Computed values

formula  symmetry  case  functional  remark  result  experiment
lithium gadolinium osmium oxide Li4GdOsO6  C2  Mössbauer signal from 155Gd nuclei  r2SCAN  -  gadolinium isomer shift δ_IS (rel. to source in SmPd3 matrix) 0.44 mm/s; nuclear quadrupole coupling constant of gadolinium 6.33 mm/s; V_zz at the Gd nucleus 14.4 ×10²¹ V/m²; electric field gradient asymmetry η at the gadolinium nucleus 0.11  -
cesium bismuth fluoride Cs3BiF  P21/c  -  r2SCAN+rVV10  -  average partial charge on cesium by Bader partitioning 0.72 e; average partial charge on bismuth by Bader partitioning -1.26 e; average partial charge on fluorine by Bader partitioning -0.89 e  -
C6H20CoN2O12  P-1  -  r2SCAN+U+rVV10  -  shear modulus μ 8.0 GPa; tensile modulus 21.9 GPa; Poisson's ratio 0.36; ρ 1.87 g/cm^3; inverse volume compressibility 22.7 GPa; A^U 5.2  -
BaRhZnGa2 intermetallic  P4/mmm  -  r2SCAN  -  (ρλ)_max (worst transport axis) 24.9 ×10⁻¹⁶ Ω m²  -
TiAl(101) on KCl(001) (rock salt structure)  -  -  r2SCAN+rVV10  this method failed a lab check: a work of adhesion's change between two substrates  ideal work of separation 0.31 J/m²; work of adhesion (capped at twice the metal surface energy) 0.31 J/m²; contact angle (CA) 148 deg  -
sodium cerium neptunium sulfide Na3CeNp2S6  C2/m  -  r2SCAN  -  largest sphere-integrated spin magnetic moment 3.62 μ_B  -
YZn(111)/fcc Co(111) interface  -  -  r2SCAN+rVV10  -  ideal work of separation 3.34 J/m²; closest atomic contact across the interface 2.46 angstrom; Φ(YZn) − Φ(Co) -1.31 eV  -
yttrium aluminum germanide YAl2Ge2  P-3m1  -  r2SCAN  -  Y 4d partial density of states at the Fermi level per eV per Y atom 0.67; Al 3p partial density of states at the Fermi level per eV per Al atom 0.12; Ge 4s partial density of states at the Fermi level per eV per Ge atom 0.037; Ge 4p partial density of states at the Fermi level per eV per Ge atom 0.099  -
Be2Ge2As3P  C2  Sb on Ge's site, in the growth that favours it most  r2SCAN with HSE06 band edges  -  formation energy with the Fermi level at midgap 1.08 eV  -
Ni2InSn2 intermetallic  Pmmn  -  r2SCAN  -  V_zz at the In nucleus 7.18 ×10²¹ V/m²; electric field gradient asymmetry η at the indium nucleus 0.58; magnitude of the In quadrupole coupling constant 134 MHz; highest zero-field quadrupole resonance frequency of the In nuclei 21.7 MHz  -
Pt9CuGa2 intermetallic  P4/mmm  -  r2SCAN  -  Pt 5d partial density of states at the Fermi level per eV per Pt atom 0.93; Cu 3d partial density of states at the Fermi level per eV per Cu atom 0.54; Ga 4s partial density of states at the Fermi level per eV per Ga atom 0.20; Ga 4p partial density of states at the Fermi level per eV per Ga atom 0.13  -
XeF2  I4/mmm  -  r2SCAN + spin-orbit coupling  -  r2SCAN+SOC band gap 2.80 eV  -
barium iridium telluride BaIrTe  P-6m2  -  N12  -  ΔE_f -0.6 eV/atom  -
TiWNi6 intermetallic  Pmm2  start: r²SCAN  G₀W₀@r2SCAN  -  G0W0 electron lifetime at 2 eV 7.1 fs; λ_IMFP of electrons at an energy of 2 eV (G0W0) 1.1 nm; G0W0 hole lifetime at 2 eV 3.3 fs; hole IMFP at 2 eV (G0W0) 0.4 nm; λ_IMFP of electrons at an energy of 5 eV (G0W0) 1.0 nm  -
strontium scandium indium oxide Sr2Sc3InO8  Cm  +2.25% isotropic strain within the (100) plane  HSE06  -  frequency of the lowest Γ-point optical mode (negative values denote imaginary frequencies) 77.12 cm-1  -
Tl2SCl4IBr  I4mm  -  LDA  -  electron band mass 0.33 m₀  -
SbNS2Cl6  Immm  at 0.5 GPa  PBEsol+D3  -  volume 24 A^3/atom  SbNS2Cl6 (Immm) at ambient pressure: volume 26.22 Å³/atom (diffraction)
K2Ga2As2O7  Imm2  -  r2SCAN  -  energy above hull (E_hull) 23 meV per atom; atomization energy per atom 4.36 eV/atom; ρ 3.40 g/cm^3  -
In2USnBr8  P-1  -  r2SCAN+U  -  U–Br nearest-neighbor distance 2.74 angstrom; Sn–Br nearest-neighbor distance 2.92 angstrom; In–Br nearest-neighbor distance 3.03 angstrom  -
tin mercury sulfide SnHgS2  P-3m1  -  r2SCAN  -  volume 27 A^3/atom  -
SnZnTeO6  P321  calculated at 300 K  r2SCAN  -  phonon thermal conductivity along the a axis 5.7 W/(m·K); lattice thermal conductivity along the b axis 5.7 W/(m·K); κ_ph ∥ c 5.1 W/(m·K)  -
MgCu8In3 intermetallic  P3m1  -  r2SCAN  -  mean Bader basin volume V_Bader of Mg 5.8 Å³; mean Bader basin volume V_Bader of Cu 13.9 Å³; mean Bader basin volume V_Bader of In 18.6 Å³  -
Re6Se7I4  R3c  vacant Re site (VRe), crystallographic site 18b, atomic coordinates (0.16, 0.02, 0.57)  r2SCAN+rVV10 with HSE06 band edges  further charges may be stable  zero-phonon transition energy for electron capture by the q = 0 defect 1.37 eV; Franck-Condon shift d_FC for capture of an electron by a center of charge 0 0.14 eV; ⟨ħω⟩ (e⁻ capture, initial q = 0) 14 meV; classical energy barrier to non-radiative electron capture by the defect in charge state 0 2.70 eV; PL band maximum ħω_max for radiative capture of a CBM electron in charge state 0 1.23 eV; 300 K emission peak width (FWHM) for capture of a CBM electron by the 0 charge state 0.20 eV  -
InAsO4  Cmcm  -  TASK  -  theoretical E_g (direct) 3.549 eV  -